Simulation summary

When tetragonal SrTiO3 is calculated with r2SCAN meta-GGA, the volumetric mass density is 5.12 g/cm3, the E_hull (compound itself excluded from the hull) is -46 meV/atom and the cohesive energy Ec is 6.44 eV/atom. In the lab, SrTiO3 (Pm-3m) shows a density of 5.11 g/cm³ (theoretical full density).
When Zr3NiP2 in Pnma, #62 is calculated with r2SCAN meta-GGA, the optical reflectivity R at 450 nm is 46 %, the optical reflectivity R at 550 nm is 49 %, the optical reflectivity R at 633 nm is 49 % and the optical reflectivity R at 650 nm is 50 %.
When CdZnSi2As4 in I-4, #82 (absolute temperature 300 K) is calculated with r2SCAN meta-GGA, the lattice thermal conductivity is 11 W/(m·K), the isotopically pure lattice thermal conductivity is 11 W/(m·K), the lattice thermal conductivity including grain-boundary scattering (100 nm grains) is 4.3 W/(m·K), the lattice thermal diffusivity αL is 6.7 mm²/s, the CV is 1.65 MJ/(m³ K) and the anharmonic phonon linewidth as a percentage of phonon frequency (weighted by heat capacity) is 0.68.
When Rb3Y3TiS8 in R-3m, #166 is calculated with r²SCAN+rVV10, the formation energy relative to the convex hull is 34 meV/atom, the cohesive energy Ec is 5.02 eV/atom and the volumetric mass density is 3.35 g/cm3.
We ran r2SCAN meta-GGA on CaPdSn2 in P21/m, #11 and found that its real part of the dielectric function at 633 nm is 1.3 and its imaginary part of the relative permittivity at 633 nm is 13.
When ZnIn2Te3S in P1, #1 is calculated with r²SCAN and r²SCAN+rVV10 (remark: signs depend on the cell's orientation), the r63 (ionic) is -1.07 pm/V, the r52 (ionic) is -0.53 pm/V, the r41 (ionic) is -0.34 pm/V, the r53 (ionic) is 0.73 pm/V, the r13 (ionic) is 0.66 pm/V and the r31 (ionic) is 0.03 pm/V.
When alpha-BiB3O6 is calculated with r2SCAN meta-GGA, the atomic volume is 11 Å3/atom. In the lab, it shows a volume of 11.13 Å³/atom (diffraction).
When B2 PdCu in Pm-3m, #221 is calculated with r2SCAN meta-GGA, the optical reflectivity R at 450 nm is 57 %, the optical reflectivity R at 550 nm is 60 %, the optical reflectivity R at 633 nm is 62 % and the optical reflectivity R at 650 nm is 63 %.
When PdTeSe2 in P2/c, #13 is calculated with r2SCAN meta-GGA, the average Pd Bader charge is 0.28 e, the average Te Bader charge is 0.16 e and the average Se Bader charge is -0.22 e.
When Ra2CmSbO6 in Fm-3m, #225 is calculated with r2SCAN meta-GGA, the oxygen electric field gradient (EFG) asymmetry parameter is 0.00, the magnitude of CQ(O) is 4.41 MHz and the highest nuclear quadrupole resonance frequency of oxygen is 1.32 MHz.
When EuS in Pm-3m is calculated with r2SCAN meta-GGA, the n(Eu 5d) per atom summed over filled states is 1.3, the n(Eu 4f) per atom summed over filled states is 6.9, the europium 4f band centre (filled states only, Fermi level at zero) is -0.38 eV, the n(S 3p) per atom summed over filled states is 4.7 and the sulfur 3p band centre (filled states only, Fermi level at zero) is -3.66 eV.
We ran r²SCAN+rVV10 shifted to the HSE06 gap on C10H6Cl2N2O2 in P21/c, #14 and found that its n(0) is 1.84, its electronic contribution to the dielectric constant is 3.40, its real part of the complex refractive index at 589 nm is 1.92, its birefringence Δn at long wavelengths is 0.255, its optical birefringence at 589 nm is 0.320 and its Abbe number is 14.
We ran r²SCAN+U+rVV10 shifted to the HSE06 gap on LiTlMnI4 in I-4 and found that its n(0) is 2.05, its electronic contribution to the dielectric constant is 4.22, its real part of the complex refractive index at 589 nm is 2.14, its birefringence Δn at long wavelengths is 0.102, its optical birefringence at 589 nm is 0.115 and its Abbe number is 17.
When NbCr2/CdS(000-1) is calculated with r²SCAN with HSE06 band edges (remark: this method failed its lab check), the Schottky barrier Φn is 0.35 eV and the Schottky barrier Φp is 1.82 eV.
When Ti5VN3 in Cmmm, #65 is calculated with r2SCAN meta-GGA, the total magnetic moment per atom is 0.0 μB per atom.
We ran r2SCAN meta-GGA on Ca2Ni4Ge3P in P4mm, #99 and found that its n(Ni 3d) per atom summed over filled states is 8.9, its nickel 3d band centre (filled states only, Fermi level at zero) is -2.16 eV, its n(Ge 4s) per atom summed over filled states is 1.5, its germanium 4s band centre (filled states only, Fermi level at zero) is -9.17 eV, its n(Ge 4p) per atom summed over filled states is 3.3 and its germanium 4p band centre (filled states only, Fermi level at zero) is -3.43 eV.
We ran r2SCAN meta-GGA on Sc2TiIr3 in P4/mmm, #123 and found that its atomic volume is 16 Å3/atom.
When Sr3SnSe4 in Pmm2 is calculated with r²SCAN with spin–orbit coupling (remark: The undoped crystal's own electrons and holes change the coefficient by 10 μV/K or more up to 10¹⁸ per cm³ at 900 K, and the second set's often at heavier doping and lower temperature too. Those values hang on the gap, and on giving electrons and holes the same relaxation time. r2SCAN usually makes a gap too narrow. HSE06 gives these bands a gap of 0.98 eV), the intrinsic Seebeck coefficient at 600 K is -79 μV K⁻¹ and the intrinsic Seebeck coefficient at 900 K is -56 μV K⁻¹.
When In3Al3P2Sb4 in P3m1, #156 is calculated with DFT (PBEsol) (remark: without LO-TO splitting), the highest phonon wavenumber at q = 0 (without LO–TO splitting) is 411 cm^-1.
We ran r²SCAN+rVV10 shifted to the HSE06 gap on chalcopyrite AgAlTe2 and found that its no(589 nm) is 3.06 and its refractive index nc at 589 nm is 3.08.
We ran r2SCAN meta-GGA on Y2Pt2Ag in P4/mbm, #127 and found that its Y 4d contribution to N(EF) in states per eV per Y atom is 0.73, its Pt 5d contribution to N(EF) in states per eV per Pt atom is 0.14 and its Ag 4d contribution to N(EF) in states per eV per Ag atom is 0.033.
We ran DFT-LDA on a nanosheet of ZrS2 and found that its ionization potential is 6.6 eV.
We ran r2SCAN meta-GGA on Ca2IrPd3Ge4 in P-4m2, #115 and found that its ε2 at 3 eV excluding the intraband (Drude) term is 6.2 and its ε2 at 5 eV excluding the intraband (Drude) term is 7.0.
We ran r2SCAN meta-GGA on Li2AuCu3 in P4/mmm, #123 (cell parameters taken from Pd2AuCu3) and found that its average nearest-neighbor distance ⟨dNN⟩ is 2.583 angstrom and its mean Li-site bond distance (CN = 14) is 2.762 angstrom.